Hf2Se (P63/mmc); r²SCAN; formation energy from the elements: -0.93 eV per atom
monoclinic Rb3Tl2PuO6 (rubidium thallium plutonium oxide) (C2/m); r2SCAN+U; net spin moment: 0.00 μB/atom
FeSbS (P21/c), holes; r2SCAN + spin-orbit coupling (remark: The undoped crystal's own electrons and holes change the coefficient by 10 μV/K or more up to 10¹⁸ per cm³ at 600 K and up to 10²⁰ at 900 K, and the second set's often at heavier doping and lower temperature too. Those values, of which some even have their sign reversed, hang on the gap, and on giving electrons and holes the same relaxation time. r2SCAN usually makes a gap too narrow); Seebeck coefficient at room temperature and a carrier concentration of 1e+18 cm⁻³: 696 μV K⁻¹; Seebeck coefficient at room temperature and a carrier concentration of 1e+19 cm⁻³: 498 μV K⁻¹; Seebeck coefficient at room temperature and a carrier concentration of 1e+20 cm⁻³: 307 μV K⁻¹; Seebeck coefficient at room temperature and a carrier concentration of 1e+21 cm⁻³: 147 μV K⁻¹
CuFe2I6Br2 (P-1); r2SCAN+U+rVV10; energy above hull (E_hull): 172 meV per atom; crystal density: 4.41 g/cm^3; spin-orbit-corrected formation energy per atom: -0.240 eV per atom
triclinic C13H9N5O2 (P-1); r2SCAN+rVV10; stiffness matrix element C45: 0.5 GPa; stiffness matrix element C46: -0.5 GPa; stiffness matrix element C56: -1.7 GPa
trigonal SbTe (P-3m1), hole carriers; HSE06 + spin-orbit coupling; Seebeck coefficient at 600 K and a carrier concentration of 1e+18 cm⁻³: 62 μV K⁻¹; Seebeck coefficient at 600 K and a carrier concentration of 1e+19 cm⁻³: 72 μV K⁻¹; Seebeck coefficient at 600 K and a carrier concentration of 1e+20 cm⁻³: 86 μV K⁻¹
triclinic C5H7N11O6 (P-1); TM; conduction-band effective mass: 4.16 m_e
perovskite YGaO3 (Pnma); r²SCAN; Y root mean square displacement (1D RMSD) at 298 K: 0.065 Å; Ga root mean square displacement (1D RMSD) at 298 K: 0.059 Å; O root mean square displacement (1D RMSD) at 298 K: 0.072 Å
monoclinic Pd5TeSe8 (Cm); r²SCAN; number of electrons in occupied 4p states per Se atom: 4.3; occupied Se 4p band center relative to the Fermi level: -3.67 eV
MgCo2P2 (I4/mmm); r²SCAN (remark: without LO-TO splitting); highest Γ-point phonon frequency: 524 cm-1
tetragonal Y2MnCoSi2 (yttrium manganese cobalt silicide) (P-4m2); r²SCAN; color coordinate L*: 73; CIE 1976 a* coordinate: 1; colour coordinate b*: 7; CIELAB chroma C*: 7
yavapaiite (KFe(SO4)2); r2SCAN+U (remark: without LO-TO splitting); highest Γ-point phonon frequency: 1280 cm-1; vs measured: highest zone-centre phonon 1249 cm⁻¹ (powder, FTIR absorption in a KBr pellet)
ErBiSe3 (P21/m); r²SCAN; conduction band edge slope dE_c/dT at room temperature with fixed lattice parameters: -0.16 meV/K; conduction band edge shift due to zero-point motion in a fixed cell: -40 meV; fixed-lattice ΔE_CBM(300 K): -75 meV
(110) tetragonal Pr3Si6N11 surface (P4bm); r2SCAN+rVV10 (remark: 4f levels left out); surface semi-local DFT ionization potential (IP): 3.60 eV; surface EA (semi-local DFT): 0.28 eV
Sm2Fe15Co2 (Cm); r²SCAN (remark: 4f moments left out); net spin moment: 2.19 μB/atom
hexagonal intermetallic TiCuAu (P6/mmm), periodic 1/1 multilayer; SCAN+rVV10; average volume per atom: 14.8 A^3/atom
film of HfGeTe4(010) on AlAs(110); r2SCAN+rVV10; interface separation energy: 0.348 J/m²; minimum distance across the interface d_min: 2.96 Å; interfacial dipole: -0.630 eV
interstitial H at the C49-TiSi2(021)/Si(110) interface, 1.19×10¹⁴ atoms/cm²; HSE06 (remark: an idealized interface; the same calculation in r2SCAN failed its lab check); n-type SBH modulation by the interfacial dopant, relative to the undoped contact: -0.11 eV
orthorhombic BaNb2O6 (barium niobium oxide) (Pmma), (010) surface plane, outermost layer a half layer of BaO2, subsurface Nb2O4; r²SCAN; azimuthally averaged tensile surface stress: 1.5 N/m
monoclinic CsHTe (P2_1/m); HSE06+BSE; binding energy of the lowest zero-momentum exciton: 1.233 eV
YRhCu (Cmcm); r²SCAN; stiffness matrix element C11: 170 GPa; stiffness matrix element C12: 96.2 GPa; stiffness matrix element C13: 107 GPa; stiffness matrix element C22: 174 GPa; stiffness matrix element C23: 85.7 GPa; stiffness matrix element C33: 158 GPa
orthorhombic intermetallic Y6AgAl5 (Cmmm); r²SCAN; partial DOS of Y 4d states at EF per eV and Y atom: 0.62; partial DOS of Ag 4d states at EF per eV and Ag atom: 0.11; partial DOS of Al 3p states at EF per eV and Al atom: 0.22
Ti3MnCo2 (P4/mmm); r²SCAN; stiffness matrix element C11: 327 GPa; stiffness matrix element C12: 92.6 GPa; stiffness matrix element C13: 101 GPa; stiffness matrix element C33: 283 GPa; stiffness matrix element C44: 72.0 GPa; stiffness matrix element C66: 79.3 GPa
Cr(BF4)Cl (C2/m); r2SCAN+U+rVV10; number of electrons in occupied 2p states per F atom: 5.5; fluorine 2p band centre (filled states only, valence band top at zero): -6.06 eV
tetragonal LaZn2PN4 (I-42m); r²SCAN; minimum P–N interatomic distance: 1.66 Å; minimum Zn–N interatomic distance: 2.07 Å; minimum La–N interatomic distance: 2.51 Å
Mn2HfWO8 (Cmmm), (010) surface, 3.5 Å film; PBEsol+SOC (remark: not the ground state); net spin moment: 0.67 μB/atom
monoclinic SnGe2S6 (C2/c); r2SCAN+rVV10; calculated band-gap energy: 2.13 eV
PbTaSbO6 (P-31c); r²SCAN; calculated minimum direct energy gap: 2.19 eV; calculated Eg^SOC: 2.15 eV
tetragonal intermetallic FeCo2 (P4/mmm); r²SCAN; formation energy from the elements: -0.14 eV per atom
trigonal HfZr2S6 (hafnium zirconium sulfide) (P-31m); r2SCAN+D3(BJ); calculated band-gap energy: 1.21 eV
triclinic C10H11NO4 (P-1); r2SCAN+rVV10; calculated minimum direct energy gap: 3.07 eV
tetragonal intermetallic ScAu4 (I4/m), +2.4% [110] uniaxial strain; PET-OMat-S (machine-learned potential); average volume per atom: 18.2 A^3/atom